When ZrW2O8 [P213] is calculated with r2SCANh, the elastic stiffness coefficient c33 is 159 GPa, the elastic stiffness coefficient c44 is 28.4 GPa and the elastic stiffness coefficient c66 is 28.4 GPa. In the lab, it shows a C44 of 29.4 GPa (0 K, resonant ultrasound).
When diamond cubic elemental silicon [Fd-3m] is calculated with vdW-DF2, the elastic stiffness coefficient c33 is 144 GPa, the elastic stiffness coefficient c44 is 75.5 GPa and the elastic stiffness coefficient c66 is 75.5 GPa. Experimentally, it has a C33 of 165.7 GPa (single crystal, literature standard; sample axes, axes 1 and 2 not cube axes) and a C44 of 80 GPa (cubic).
When gamma-copper monoiodide is calculated with RPBE, the elastic stiffness coefficient c33 is 42.0 GPa, the elastic stiffness coefficient c44 is 19.9 GPa and the elastic stiffness coefficient c66 is 19.9 GPa. In the lab, it shows a C44 of 18.2 GPa (sphalerite).
When barium fluorogermanate (BaGeF6) [R-3] is calculated with HSE, the elastic stiffness coefficient c33 is 21.14 GPa, the elastic stiffness coefficient c44 is 13.03 GPa, the VRH Poisson's ratio is -0.225, the aggregate compressional wave velocity VP is 1.847 km s⁻¹, the transverse wave speed cT in a polycrystalline solid is 1.421 km s⁻¹ and the Debye temperature from elastic constants is 171.0 K.